crystal; symmetry; case; measured; theory; remark; result
Mg₃Fe₃(AsO₄)₄; P2₁/c; -; -; r²SCAN+U; -; "per-atom electron population of the occupied Fe(3d) states 6.2; centre of gravity of the occupied Fe 3d states with respect to the top of the valence band -3.61 eV; per-atom electron population of the occupied As(4s) states 0.5; centre of gravity of the occupied As 4s states with respect to the top of the valence band -10.11 eV; per-atom electron population of the occupied As(4p) states 1.2; centre of gravity of the occupied As 4p states with respect to the top of the valence band -6.35 eV"
Fe4O5; Cmcm; -; -; r²SCAN+rVV10; -; "shear modulus (isotropic average) 79.3 GPa; Young's modulus (isotropic average) 212 GPa; orientation-averaged Poisson's ratio 0.334; elastic constant C11 345 GPa; elastic constant C12 156 GPa; elastic constant C13 138 GPa"
GaAlN₂; Pmc2₁; point defect Mg_Al, in the growth that favours it most; -; r²SCAN with HSE06 band edges; further charges may be stable; formation energy with the Fermi level at midgap 0.79 eV
KTlO₂; R-3m; gap: own, wavelength: 2000, height: 400; -; r²SCAN+rVV10, with independent particles; -; highest principal refractive index n_max (2000 nm) 2.27
silicon dioxide; Ibam; -2.4% biaxial strain in the (010) plane; unstrained SiO2 (rutile (stishovite), P42/mnm): highest zone-centre phonon 967 cm⁻¹ (Raman scattering); r2SCAN; without LO-TO splitting; highest phonon wavenumber at q = 0 (without LO–TO splitting) 1244 cm^-1
Cu₂RhCo₄Ni; P4/mmm; -; -; MACE-MPA-0 (machine-learned potential); -; "arithmetic mean of the Voigt and Reuss shear moduli 92.00 GPa; VRH-averaged elastic modulus E 236.5 GPa; elastic constant C11 251.8 GPa; elastic constant C12 140.2 GPa; elastic constant C13 146.9 GPa; elastic constant C33 282.8 GPa"
Ba₂InGa₃; Fmmm; -; -; r2SCAN; -; "imaginary part of the interband dielectric function at 0.5 eV 24; imaginary part of the interband dielectric function at 0.75 eV 20; imaginary part of the interband dielectric function at 1 eV 20; imaginary part of the interband dielectric function at 1.25 eV 27; imaginary part of the interband dielectric function at 1.5 eV 17; imaginary part of the interband dielectric function at 2 eV 5.5"
CoAlO3; R-3; -; -; r²SCAN+U; -; "average Bader charge of Co 1.53 e; average Bader charge of Al 2.58 e; average Bader charge of O -1.37 e"